compound; symmetry; system; functional; remark; result; measured
Ag2Se; Pnma; electrons; r2SCAN+SOC; The undoped crystal's own electrons and holes change the coefficient by 10 μV/K or more up to 10¹⁹ per cm³ at 300 K, up to 10²⁰ at 600 K and up to 10²⁰ at 900 K, and the second set's often at heavier doping and lower temperature too. Those values, of which some even have their sign reversed, hang on the gap, and on giving electrons and holes the same relaxation time. r2SCAN usually makes a gap too narrow. HSE06 gives these bands a gap of 0.28 eV; "S (300 K, doping 1e+18 cm⁻³) -2 μV K⁻¹; S (300 K, doping 1e+19 cm⁻³) -106 μV K⁻¹; S (300 K, doping 1e+20 cm⁻³) -58 μV K⁻¹"; -
Cu3TaTe2Se2; Cmm2; -; r2SCAN+rVV10; -; "electron DOS effective mass 1.4 m_e; effective density of states in the conduction band at 300 K 4.3e+19 per cm³; energy separation between the two lowest conduction bands 0.46 eV; hole mass 0.52 m_e; effective hole mass for density of states calculations 0.52 m_e; effective density of states in the valence band at 300 K 9.5e+18 per cm³"; -
AgPt3O6; Cmmm; -; r²SCAN; -; "absolute local spin moment on Ag including SOC 0.23 μB; net spin moment with SOC 0.60 μB per formula unit"; -
Ca2TaWO6; R3; at 300 kelvin; r2SCAN+U; -; "phonon frequency below which 50% of the heat is carried for a grain size of 100 nm 75 cm⁻¹; phonon frequency below which 90% of the heat is carried for a grain size of 100 nm 352 cm⁻¹"; -
Cu3Ga2Cr12Se24; I-4m2; -; r²SCAN; -; magnetic moment 0.81 μ_B/atom; -
CeRePO; P4/nmm; -; r²SCAN; -; "shortest Ce–O distance 2.33 Å; shortest Re–P distance 2.38 Å"; -
ordered Mg0.4Hg0.6Se0.2S0.2Te0.6; C222_1; -; r²SCAN; -; volume per atom 31.6 Å³ per atom; -
HgSn8; R-3m; -; r2SCAN+rVV10; -; volume per atom 36.3 Å³ per atom; -
CaRhIn; Pnma; -; r²SCAN; -; "electron-phonon coupling parameter λ_ep 0.32; proportion of the total e-ph coupling strength λ carried by the three lowest-lying branches 24 %; superconducting T_c 0.00 K; anisotropic superconducting transition temperature 0.00 K; γ (with electron-phonon mass enhancement) 4.9 mJ/(K² mol of formula units); density of states at the Fermi level for both spins 0.52 per eV per atom"; -
OsSi2; C2/m; -; r²SCAN; -; bulk elastic modulus 219 GPa; -
C22H12S4; C2/c; -; r2SCAN+rVV10; -; "hole band mass in a direction inclined at 4° to [001] 6.9 m_e; hole mass along the b-axis 9.3 m_e; hole mass 4° off the bc-plane normal 18 m_e"; -
film of cubic InSb(110) on hexagonal InGaO3(10-12); -; -; r2SCAN+rVV10; -; "separation work 0.81 J/m^2; shortest interfacial contact distance 2.09 Å"; -
I4/mmm Ba2PbO4(001) on R-3m KNdTe2(10-14); -; -; r2SCAN+rVV10 with HSE06 band edges; 4f levels left out; "valence-band offset (Ba2PbO4 minus KNdTe2) -2.77 eV; conduction-band offset (Ba2PbO4 minus KNdTe2) -1.95 eV"; -
Sc2Fe3Si; P6_3/mmc; neutral V_Sc defect, in the scandium-rich limit; r²SCAN; -; defect formation enthalpy ΔH_f 3.51 eV; -
CaLa2B10O19; C2; -; r²SCAN; -; "modulus of elasticity in shear 59.4 GPa; tensile modulus 152 GPa; lateral contraction ratio ν 0.28; ρ 3.66 g/cm³; bulk modulus under hydrostatic loading 113 GPa; universal elastic anisotropy index 1.5"; density = 3.665 g/cm³ (single crystal, calculated from X-ray cell)
Ca2AgBiS4; Fmm2; Li_Ca defect; r2SCAN with HSE06 band edges; further charges may be stable; "(0/−) defect level above the top of the valence band 0.20 eV; (0/−) defect level below the bottom of the conduction band 1.11 eV"; -
C6H4F8N2O6; P-1; -; rVV10; doubtful; electron band mass 7.67 m_e; -
Ti5B2P; I4/mcm; -; r²SCAN; -; "Ti 3d orbital occupancy per atom 2.9; DOS-weighted average of E − E_F over occupied Ti 3d states -1.61 eV; B 2p orbital occupancy per atom 2.8; DOS-weighted average of E − E_F over occupied B 2p states -2.85 eV; P 3p orbital occupancy per atom 3.9; DOS-weighted average of E − E_F over occupied P 3p states -4.24 eV"; -
NaIn3Sb2Te2; P-4m2; -; PET-MAD-S 1.6 (machine-learned potential); -; "isotropic shear modulus μ (Hill approximation) 6.06 GPa; polycrystalline Young's modulus (Hill) 17.09 GPa; elastic modulus C11 57.56 GPa; elastic modulus C12 13.27 GPa; elastic modulus C13 24.08 GPa; elastic modulus C33 43.87 GPa"; -
Y2Ru2Zn; Immm; -; r²SCAN; -; bulk elastic modulus 109 GPa; -
VMnCoAl; P4mm; -; r²SCAN; -; "shortest V–Mn distance 2.40 Å; shortest Co–Al distance 2.48 Å"; -
Na2MgB4C4; P2/c; -; r2SCAN+rVV10; -; bulk elastic modulus 156 GPa; -
Na2HfCl6; R-3; -; r2SCAN+rVV10; -; "root-mean-square displacement of Na along one axis at 0 K 0.079 Å; root-mean-square displacement of Hf along one axis at 0 K 0.039 Å; root-mean-square displacement of Cl along one axis at 0 K 0.063 Å"; -
Sn2(SO4)F2·H2O; P2_1/c; 119Sn Mössbauer spectrum; r2SCAN+rVV10; -; average Mössbauer isomer shift (IS) referenced to CaSnO3 or SnO2 3.77 mm/s; -
TiTaFe2; P4/mmm; -; r²SCAN; -; "optical reflectivity R at 450 nm 52 %; optical reflectivity R at 550 nm 52 %; optical reflectivity R at 633 nm 55 %; optical reflectivity R at 650 nm 55 %"; -
amorphous Ga45Sn28In27 oxide; -; -; r2SCAN+rVV10; a learned potential made the glass; "mass density 6.145 g/cm³; tensile modulus 124.614 GPa; average cation CN 5.329; mean bond length 2.030 Å; formation energy -1.860 eV/atom"; -
cubic LaMg3(111) deposited on rhombohedral Al2O3(01-12); -; -; r2SCAN+rVV10 with HSE06 band edges; this method failed a lab check: a barrier's change between two metals on one substrate; "electron Schottky barrier 2.99 eV; hole Schottky barrier 5.20 eV"; -
Bi2O2(SeO4); Ccce; C_O defect, site multiplicity 16, Wyckoff letter i, coordinates 0.16, 0.18, 0.41; r2SCAN with HSE06 band edges; further charges may be stable; "ZPL (e⁻ capture at q = +2) 1.89 eV; relaxation energy for electron capture in charge state +2 1.85 eV; mean phonon energy of the q → q − 1 electron-capture transition with q = +2 33 meV; lower-bound estimate of the Huang–Rhys parameter S for electron trapping in charge state +2 55.9; classical barrier for nonradiative electron capture in the +2 charge state 0.00 eV"; -
Bi2O2(TeO3); Aem2; -; r²SCAN; signs depend on the cell's orientation; "nonlinear optical coefficient d33 6.26 pm/V; nonlinear optical coefficient d32 3.62 pm/V; nonlinear optical coefficient d31 -3.35 pm/V"; -
SrIn2O4; Pnma; -; GW (G₀W₀@r2SCAN); -; "computed smallest direct band-gap energy E_g,dir 3.91 eV; QP weight at the VBM 0.77; Z(CBM) 0.83; bandgap calculated with spin–orbit coupling (SOC) 3.86 eV; computed SOC-corrected minimum direct gap 3.91 eV"; band gap = 3.67 eV (orthorhombic, powder, diffuse reflectance), band gap = 3.6 eV (tunnel structure)
Rb2Cd2SnTe4; C2/m; constrained to the Cs2Cd2SnTe4 lattice; PBE0; -; computed minimum vertical band gap 2.530 eV; -
VAs2O7; P2_1; -; r2SCAN+U; -; "antiferromagnetic-to-paramagnetic transition temperature 5.7 K; T_MF 8.5 K; θ_CW 2.2 K; width of the magnon spectrum 6.8 meV; speed of the fastest magnons 1.3 km s⁻¹; minimum spin-wave velocity 0.74 km s⁻¹"; -